DFT results

When hexagonal lanthanum tribromide (space group P6₃/m, No. 176) (r2SCAN+rVV10 optimized structure) is calculated with B3LYP, the calculated E_gap is 5.04 eV. Experimentally, it has a band gap of 5.9 eV.
We ran HSE06 on AlZnBiS₄ (space group P4/nnc, No. 126) and found that its calculated E_gap is 1.82 eV.
When Sm₃Cu₂CmO₈ (space group P4mm, No. 99) is calculated with HSE06 (remark: 4f levels left out), the calculated E_gap is 1.78 eV.
When Ni₂RhIr₇ (space group P3m1, No. 156) (uniaxial [0001] strain of +1.5%) is calculated with PBEsol, the calculated E_gap is 0.00 eV.
When Sn₃As₈ (space group I2₁3, No. 199) (start: HSE06) is calculated with GW (G₀W₀@HSE06), the calculated E_gap is 2.65 eV.
When IrHfSr₂O₆ (space group C2/m, No. 12) is calculated with HSE06, the calculated E_gap is 0.23 eV.
We ran HSE12s on MnFe2Si3 (space group Cmmm) and found that its calculated E_gap is 0.00 eV.
We ran HSE12s on V3S2 (space group I4/mmm) and found that its calculated E_gap is 0.00 eV.
We ran r2SCAN+rVV10 on TlRbSe₄ (space group Cm, No. 8) and found that its calculated E_gap is 0.00 eV.
We ran HSE06 on PuMg₃N₄ (space group P2/c, No. 13) and found that its calculated E_gap is 1.54 eV.
When PuY₂Li₃Se₆ (space group C2/m, No. 12) is calculated with HSE06, the calculated E_gap is 2.29 eV.
When PdRh₆Mo (space group P4/mmm, No. 123) is calculated with HSE06, the calculated E_gap is 0.00 eV.
When Ni5PbAs (space group P4/mmm) is calculated with HSE06, the calculated E_gap is 0.00 eV.
We ran HSE06+D3(BJ) on Pt₅S₃Se₅Te₂ (space group P3m1, No. 156) (biaxial ε∥ = -3%, (0001) plane) (remark: doubtful: it relaxed to a cell whose proportions differ from the given one's by over 8%) and found that its calculated E_gap is 0.00 eV.
We ran HSE06 on K2AgF4 (space group P21/c) and found that its calculated E_gap is 3.00 eV.
We ran HSE06 on W₂HgSmO₈ (space group P-1, No. 2) (remark: 4f levels left out) and found that its calculated E_gap is 3.94 eV.
We ran GW (G₀W₀@PBE) on half-Heusler hafnium nickel stannide and found that its calculated E_gap is 0.98 eV. In experiments on it, the band gap is 0.22 eV (half-Heusler, approximate, undoped).
We ran HSE06 on r-boron nitride (biaxial ε∥ = +1%, (0001) plane) and found that its calculated E_gap is 5.30 eV. Experimentally, unstrained BN (3-layer polytype, R3m) has an optical gap of 5.95 eV (8 K, micro-photoluminescence).
When a (11-20) film of HgAsP (about 9 Å thick (on the ordered crystal's own axes), with Bi for the outermost P) is calculated with HSE06, the calculated E_gap is 0.17 eV.
When Ta₆O₁₃ (space group C2/m, No. 12) is calculated with HSE06, the calculated E_gap is 0.00 eV.
We ran HSE06 on yttrium dititanate (space group P2₁, No. 4) and found that its calculated E_gap is 4.74 eV.
We ran r2SCAN+rVV10 on carbon diselenide (space group Pnma, No. 62) and found that its calculated E_gap is 2.63 eV.
When C₁₆H₂₂F₄I₂N₂ (space group P-1, No. 2) is calculated with r2SCAN+rVV10, the calculated E_gap is 3.85 eV.
We ran HSE06 on Bi₂Sn₃PtCa₃ (space group P-62m, No. 189) and found that its calculated E_gap is 0.00 eV.